Simulation summary

With PBEsol, we obtain for Mg₃ZnO₄ (P6̄m2) (uniaxially strained by +2% along [112̄0]) a volume of 11.2 Å³ per atom.
With r2SCAN+U+rVV10, we obtain for Cr₃TeI₆Br (P3m1) a density-of-states mass of conduction electrons of 2.5 mₑ, a 300 K effective density of conduction-band states NC of 9.9e+19 per cm³, a splitting between the lowest CB and the next like-spin CB of 0.01 eV, a separation between Ec↑ and Ec↓ of 1.74 eV, a hole eff. mass of 1.5 mₑ and a mdh* of 2.9 mₑ.
Calculations on Li₃(TeO₃)(OH) (P2₁/m) with r2SCAN+rVV10 yield a number of electrons in occupied 2p states per O atom of 5.2 and an occupied O 2p band centre relative to the VBM of -2.13 eV.
With r2SCAN+rVV10, we obtain for Y₃Cu₂ (P4/mbm) (remark: the magnetic order is undecided) a largest atom-resolved magnetic moment of 0.09 μ_B, a μ0M of 0.06 T, an absolute spin polarisation at the Fermi level of 2 % and a ferromagnetic stabilization energy relative to the lowest competing magnetic order of 1 meV per magnetic atom.
With r²SCAN, we obtain for ZnGa₂TeO₆ (C2/c) an ion-clamped dielectric constant of 4.32, an ionic part of the relative permittivity of 10.7, a RI of 2.08, a birefringence Δn of 0.118, an optical reflectivity at photon energies below Eg of 0.123 and an electronic polarizability of 15.1 Å³ per formula unit.
With r2SCAN+U shifted to the HSE06 gap, we obtain for Fe₃V₂Sb(PO₄)₆ (R3) a calculated onset energy in excess of the band gap Eg of 0.02 eV, an optical absorption edge at 10 μm⁻¹ (direct transitions only) of 1.94 eV, an α_direct at λ = 589 nm of 4.8 per μm and a photovoltaic efficiency limit of a 0.5 μm film from direct optical transitions of 20.2 %.
With PBE0, we obtain for a defect pair of Al on the Ge site and F on the O site (AlGe–FO) in α-quartz germanium dioxide a trap level Et − Ev (+1/0) of 0.96 eV.
Calculations on Mg on the Y site (MgY) in Y₄Hf₃O₁₂ (P1̄) (Wyckoff site 2i, x = 0.11, y = 0.13, z = 0.4) with r2SCAN with HSE06 band edges yield an E_ZPL (electron capture, initial charge 0) of 4.81 eV, a relaxation energy for electron capture in charge state 0 of 1.38 eV, an avg. phonon energy (e⁻ capture at q = 0) of 51 meV, a lower-bound Huang-Rhys factor for capture of an electron by the defect with charge 0 of 26.9, a classical electron capture barrier ΔEb (initial charge 0) of 2.14 eV and a peak emission energy Eem for electron capture at charge 0 (if radiative) of 3.43 eV.
With r²SCAN, we obtain for Ce₃Ni₂B₂N₃ (I4/mmm) ((001)-plane biaxial strain: +0.5%) a volume of 12.9 Å³ per atom. In experiments on unstrained Ce3Ni2B2N3 (I4/mmm), the volume is 13.01 Å³/atom (diffraction).
Calculations on CdInAsS (R3m) (at 300 K) with r2SCAN+rVV10 yield a lattice thermal conductivity along the a axis of 13 W m⁻¹ K⁻¹, a lattice thermal conductivity along the b axis of 13 W m⁻¹ K⁻¹ and a κph ∥ c of 13 W m⁻¹ K⁻¹.
With r²SCAN, we obtain for Ho3ScO6 (R-3) a volume of 13.8 Å³ per atom.
With r²SCAN, we obtain for Ag₂In₂TeS₃ (C2) (remark: signs depend on the cell's orientation) a d23 coefficient for second-harmonic generation of 35.9 pm/V, a d14 coefficient for second-harmonic generation of 23.6 pm/V, a d22 coefficient for second-harmonic generation of 16.5 pm/V and a d16 coefficient for second-harmonic generation of 3.94 pm/V.
Calculations on Zr3Fe5P4 (Pm) with r²SCAN yield a Zr 4d partial density of states at the Fermi level per eV per Zr atom of 0.35, a Fe 3d partial density of states at the Fermi level per eV per Fe atom of 0.69 and a P 3p partial density of states at the Fermi level per eV per P atom of 0.069.
With r²SCAN, we obtain for Ca₃GaP₃ (Cmce) (temp. 600 K) an upper cut-off frequency enclosing 50% of the integrated spectral thermal conductivity κ(ω) for 100 nm grains of 55 cm^-1 and an upper cut-off frequency enclosing 90% of the integrated spectral thermal conductivity κ(ω) for 100 nm grains of 164 cm^-1.
With r²SCAN, we obtain for Ca2NiPt3Al4 (P-4m2) a calculated band gap with SOC of 0.00 eV.
With r²SCAN, we obtain for Gd2TaO5 (Pnma) a formation energy of -3.40 eV/atom.
Calculations on the Re(0001)/Sr-terminated SrZrO₃(010) interface with r2SCAN+rVV10 yield an interfacial distance of 2.43 angstrom.
Calculations on NbPdAl (P6₃/mmc) with PBEsol (remark: without LO-TO splitting) yield a highest Γ-point phonon frequency of 310 cm^-1.
With r2SCAN+U, we obtain for Fe₃O₄ (iron(II,III) oxide) (Cmcm) a highest lattice vibrational frequency of 625 cm^-1, a centroid of the phonon DOS of 330 cm^-1, a Debye temperature from the mean phonon frequency of 633 K, a maximum phonon gap width Δω_max of 0 cm^-1, an energy of zero-point lattice vibrations of 61.4 meV per atom and a constant-volume specific heat capacity at 298 K of 0.600 J g⁻¹ K⁻¹. In the lab, Fe3O4 (magnetite, Fd-3m) shows a Debye temperature of 633 K (from elastic constants).
With SevenNet-0+D3(BJ) (machine-learned potential), we obtain for In₂GaAsSb₂ (P3m1) a B0 of 44 GPa.
With Meep, on r2SCAN with the gap of HSE06, we obtain for 6H-LiBa₃Ir₂O₉ a wire-grid polarizer extinction ratio at 365 nm of 6.7 dB and a 365 nm transmittance as a wire-grid polarizer of 72 %.
With r²SCAN, we obtain for LaNi₄Sn₆ (Fmm2) a first-neighbor distance r(Ni–Sn) of 2.48 angstrom and a first-neighbor distance r(La–Sn) of 3.32 angstrom.
With r²SCAN, we obtain for EuHgSn (P63mc) an EFG Vzz (Eu) of 1.13 ×10²¹ V/m², a Eu quadrupolar asymmetry parameter ηQ of 0.00, a modulus of the europium nuclear quadrupole coupling e²Qq/h of 24.7 MHz, a position of the highest-frequency peak in the europium NQR spectrum of 7.42 MHz, an EFG Vzz (Sn) of 1.06 ×10²¹ V/m² and a Sn quadrupolar asymmetry parameter ηQ of 0.00.
Calculations on CaCu₂SnGeTe₄ (R3m) with r2SCAN+rVV10 yield a magnetization M of 0.00 μ_B/atom.
Calculations on Sr₂MnNbO₆ (I4/m) with HSE06 yield a calculated direct band gap of 2.34 eV.
Calculations on Sn₄AlC₂Se (P6̄m2) with PET-MAD-S 1.6 (machine-learned potential) yield a B0 of 67 GPa.
With PBEsol, we obtain for Ba₂TlTaO₆ (Fm3̄m) a formation energy of -2.53 eV/atom.
With r²SCAN, we obtain for spinel cobalt ferrite a unit-cell parameter a of 8.442 angstrom, a ρ of 5.180 g/cm3, a mean NN distance of 1.983 angstrom, a minimum first-shell distance around Fe of 2.036 angstrom and a distance from iron to the furthest atom in its first coordination sphere of 2.036 angstrom. When CoFe2O4 (Fd-3m) is measured, a = 8.39 Å (spinel, 298 K) and the density is 5.29 g/cm³ (spinel, X-ray density).
With r2SCAN shifted to the HSE06 gap, we obtain for Bi₂S₆O₂₁ (P1̄) an optical absorption edge at 1 μm⁻¹ (direct transitions only) of 6.01 eV, a calculated onset energy in excess of the band gap Eg of 0.06 eV, an optical absorption edge at 10 μm⁻¹ (direct transitions only) of 6.35 eV, an α_direct at λ = 589 nm of 0.00 per μm and a photovoltaic efficiency limit of a 0.5 μm film from direct optical transitions of 0.0 %.
With r²SCAN, we obtain for K₃B₃O₄(OH)₄·2H₂O (Cmc2₁) a largest linear electro-optic coefficient of 1.40 pm/V, a maximum n³r of 4.66 pm/V and a maximum electro-optic figure of merit n³r/ε (ε along the field) of 0.75 pm/V.
Calculations on MoZn₃ (Pmm2) with rev-vdW-DF2 yield a DOS within ~0.2 eV of EF of 0.377 states/eV per atom and a mean carrier speed at the Fermi energy of 4.429 10⁵ m/s.
With r²SCAN, we obtain for Cu₄SbP₁₀ (R3m) an abs. cross section per particle volume (small sphere in water, 400–700 nm) of 9.2 μm²/μm³ and an abs. cross section per particle volume (small sphere in water, 700–1350 nm) of 4.6 μm²/μm³.